tetragonal SrMgCl4 (space group I4_1/a, #88); r²SCAN; shear modulus: 12 GPa; Young's modulus: 33 GPa
cubic Ta3CoGa2C (space group Fd-3m, #227); r²SCAN; field gradient Vzz (Ta): -28.7 ×10²¹ V/m²; field gradient's asymmetry (Ta): 0.24; quadrupole coupling size (Ta): 2201 MHz; highest NQR line (Ta): 469 MHz; field gradient Vzz (Co): -4.88 ×10²¹ V/m²; field gradient's asymmetry (Co): 0.02
orthorhombic GdScO3 (space group Imma, #74); r²SCAN; volume: 13 Å³/atom; vs experiment: GdScO3 (Pnma): volume = 12.47 Å³/atom (diffraction)
rhombohedral ZnSi2Se(01-18) slab (space group R3m, #160); r²SCAN (remark: may be polar); surface energy: 0.9 J/m2
orthorhombic Au2InGe (space group Pmmn, #59); r²SCAN; elastic constant (C44): 36.1 GPa; elastic constant (C55): 10.1 GPa; elastic constant (C66): 36.8 GPa
NaCl-type TmAs; GGA-PBE; formation energy: -1.5 eV/atom; vs experiment: formation enthalpy = -72.8 kcal/mol (NaCl structure)
orthorhombic Sr3CaTe4 (space group Cmmm, #65); r2SCAN+rVV10; elastic constant (C44): 17.1 GPa; elastic constant (C55): 39.4 GPa; elastic constant (C66): 17.2 GPa
PdCrO4 (space group I41md), (110) surface, 6.7 Å film; r2SCAN+rVV10; surface ionization energy: 6.6 eV
LaCuO3 (space group R-3c); PBEsol+U; static dielectric constant: 49
MgVSi2O6 (space group C2/c); r2SCAN+U; shear modulus: 71.5 GPa; Young's modulus: 182 GPa; Poisson ratio: 0.27; density: 3.46 g/cm³; hydrostatic bulk modulus: 131 GPa; universal anisotropy index: 0.40
EuTl2 (space group P63/mmc); r²SCAN; rms displacement along one axis at 0 K (Eu): 0.043 Å; rms displacement along one axis at 0 K (Tl): 0.040 Å
triclinic CaAg2F6 (space group P-1, #2); r2SCAN+rVV10; cohesive energy: 3.82 eV/atom; density: 5.08 g/cm³
trigonal FeCo4Ga(11-20) slab (space group P3m1, #156); r²SCAN; surface energy: 2.2 J/m2
rhombohedral EuRh3Ge7 (space group R-3c, #167); r²SCAN; mean Bader basin volume (Eu): 17.5 Å³; mean Bader basin volume (Rh): 18.3 Å³; mean Bader basin volume (Ge): 16.4 Å³
hexagonal AuBeAs (space group P6_3mc, #186); GGA-PBEsol; lowest optical phonon at the zone centre (negative if imaginary): 44.94 cm⁻¹
monoclinic LuScAu2O6 (space group P2/m, #10); PET-MAD-S 1.6 (machine-learned potential); lowest optical phonon at the zone centre (negative if imaginary): 54.82 cm⁻¹
MgO, defect pair of a substitutional aluminum impurity at the magnesium site and a substitutional lithium impurity at the magnesium site; HSE (remark: shallow levels aren't counted); highest stable charge: 1 e; lowest stable charge: 0 e
monoclinic BaPt2Ge2 (space group C2/m, #12); r²SCAN; elastic constant (C46): 0.3 GPa
C6H2O2F4 (space group P21/c); r2SCAN+rVV10; mean Bader charge (C): 0.63 e; mean Bader charge (H): 0.65 e; mean Bader charge (O): -1.19 e; mean Bader charge (F): -0.67 e
SrGaPO (space group P63mc), electrons; HSE06 + spin-orbit coupling; Seebeck coefficient at 600 K (doping 1e+18 per cm³): -626 μV/K; Seebeck coefficient at 600 K (doping 1e+19 per cm³): -428 μV/K; Seebeck coefficient at 600 K (doping 1e+20 per cm³): -237 μV/K; Seebeck coefficient at 600 K (doping 1e+21 per cm³): -82 μV/K
K2S3 (010) (Cmc2_1) grown on Cu2ZnSnS4 (100) (I-4), coincidence cell 2; r2SCAN+rVV10 with HSE06 band edges; valence offset (film less substrate): -0.299 eV; conduction offset (film less substrate): 0.739 eV
HfPt2S2Se4 (space group C2/m), sheet, 1 layer; SevenNet-l3i5+D3(BJ) (machine-learned potential); formation energy: -0.6 eV/atom
monoclinic PtRhO4 (space group P2/m, #10); r²SCAN; mean Bader charge (Pt): 1.77 e; mean Bader charge (Rh): 1.67 e; mean Bader charge (O): -0.86 e
orthorhombic SrMgSi (space group Pnma, #62); HSE; calculated band gap: 0.4 eV